DFT results

| Compound | Space group | System | Method | Remark | Result | lab value |
|---|---|---|---|---|---|---|
| Ag3PdBa4 | No. 25 | - | DFT (r2SCAN) | - | Re(ε) at 633 nm -2.3; ε″(633 nm) 10 | - |
| Ti3Ni8Zn5 | Pm-3m | - | DFT (r2SCAN) | - | magnetic moment per atom 0.00 μB per atom | - |
| V3MnO8 | No. 8 | - | r2SCAN+U | - | bulk/shear modulus ratio 2.37; longitudinal acoustic velocity 7.51 km s⁻¹; shear wave velocity 3.90 km s⁻¹; average sound velocity 4.37 km s⁻¹; Debye temperature TD 575 K; minimum lattice contribution to the thermal conductivity 1.7 W/mK | - |
| Ba2AsSe3Br | No. 62 | Br on the Se site (Br(Se)), Wyckoff 8d, x = 0.21, y = 0.0, z = 0.42 | DD-RSH-CAM | - | (+/0) donor level above the valence band 1.41 eV; donor ionization energy (+/0) 1.76 eV; acceptor ionization energy (0/-) 1.94 eV; (0/-) acceptor level below the conduction band 1.23 eV | - |
| Mo4TcO14 | P3m1 | - | r2SCAN+U, by a search for non-collinear orders | - | M_tot (noncollinear) 0.00 μB per formula unit | - |
| ZnRhBa | No. 187 | - | DFT (r2SCAN) | - | unscreened free-carrier plasma energy ħω_p 3.99 eV; minimum unscreened plasma energy over polarizations 2.46 eV; first (lowest) plasmon energy 5.78 eV; solar-weighted absorptance of an optically thick sample 48 %; visible light transmittance of a 10 nm film 27 %; width of the photon-energy range with hyperbolic dispersion 0.10 eV | - |
| W (110) in contact with polar orthorhombic hafnia-type HfO2 (110) | - | - | r2SCAN+rVV10 with HSE06 band edges | - | Ec − EF at the interface 2.30 eV | - |
| C4H16B5NO11 | No. 1 | +1.5% equibiaxial strain in (001) | HSE06+D3 | - | volume per atom 9.3 Å3/atom | unstrained C4H16B5NO11 (P1): volume = 9.50 Å³/atom (120 K, diffraction) |
| Al2AgAu | No. 123 | - | DFT (r2SCAN) | - | ρ 9.116 g/cc; average nearest-neighbor distance 2.781 Å; lattice parameter a 3.388 Å; c 5.696 Å; avg. NN distance at the Au site (8 neighbors) 2.776 Å | - |
| SnMgAsP | No. 9 | - | DFT (r2SCAN) | - | magnetic moment per atom 0.00 μB per atom | - |
| amorphous 95SiO2–5BaO (mol%) | - | - | r2SCAN+rVV10 | a learned potential made the glass; this method failed its lab check; its conductivities tend to be low | κ at room temperature in the Allen-Feldman model 0.912 W/mK; coefficient of thermal diffusivity at room temperature 0.540 mm²/s | - |
| Al2Ru3Ta | No. 123 | - | DFT (r2SCAN) | - | average DOS within approximately ±0.4 eV of the Fermi level 0.375 states/eV per atom | - |
| Ag2Mn2AsS6 | No. 12 | FM ordering | DFT-PBEsol | - | volume per atom 19.1 Å3/atom | - |
| Sn12YLa3 | No. 123 | - | DFT (r2SCAN) | metallic, and in good metals electrons carry most of the heat | bulk/shear modulus ratio 2.40; longitudinal acoustic velocity 3.57 km s⁻¹; shear wave velocity 1.85 km s⁻¹; average sound velocity 2.07 km s⁻¹; Debye temperature TD 205 K; minimum lattice contribution to the thermal conductivity 0.45 W/mK | - |
| Hf3GaN2 | No. 194 | (20-21) face | DFT (r2SCAN) | - | E_surf 1.85 J m-2 | - |
| Al2VLa | No. 166 | - | DFT (r2SCAN) | - | formation enthalpy -0.24 eV atom⁻¹ | - |
| RuY4Te3 | No. 65 | - | r2SCAN+rVV10 | - | NN Y–Ru separation 2.61 Å; NN Y–Te separation 3.06 Å | - |
| 4H-AlN | - | C replacing N (C(N)), Wyckoff site 2a, x = 0, y = 0, z = 0.31 | r2SCAN with HSE06 band edges | - | E_ZPL (electron capture, initial charge 0) 3.34 eV; reorganisation energy λ for electron capture by a centre of charge 0 0.77 eV; avg. phonon energy (e⁻ capture at q = 0) 83 meV; Huang–Rhys factor S (lower bound, electron capture, q = 0) 9.3; classical nonradiative multiphonon (NMP) barrier for electron capture in charge state 0 2.14 eV; emission peak energy for radiative electron capture in charge state 0 2.57 eV | - |
| Zn12CoMg | No. 12 | - | BEEF-vdW | - | average DOS within approximately ±0.4 eV of the Fermi level 0.266 states/eV per atom | - |
| RaFe2Se3 | Pm | - | r2SCAN+rVV10 | has imaginary modes | largest imaginary phonon frequency -9 cm⁻¹; phonon cutoff frequency 301 cm⁻¹; highest zone-center longitudinal optical phonon frequency 298 cm⁻¹ | - |
| Nb2Hf2CN2 | No. 44 | - | r2SCAN+SOC | - | average DOS within approximately ±0.2 eV of the Fermi level 0.354 states/eV per atom | - |
| ReWTaS6 | No. 8 | two-dimensional (2D) nanosheet, 2-layer stack | DFT (LDA) | doubtful | surface ionization potential (IP) 5.50 eV | - |
| HfMnMgSe4 | No. 74 | - | DFT (r2SCAN) | - | hull distance 58 meV/atom; cohesive energy Ec 4.36 eV atom⁻¹; ρ 5.53 g/cc; heat of formation with spin-orbit effects included -1.296 eV atom⁻¹ | - |
| matlockite-type SrClF | No. 129 | - | r2SCAN+rVV10 | - | highest AO figure of merit for longitudinal acoustic waves 1.96 10⁻¹⁵ s³/kg; maximum Brillouin figure of merit n⁷p²/(ρv) 67.0 10⁻⁹ m² s/kg; pressure coefficient of the mean refractive index 6.47 10⁻³ per GPa; stress-optical constant C_max 2.80 per TPa | - |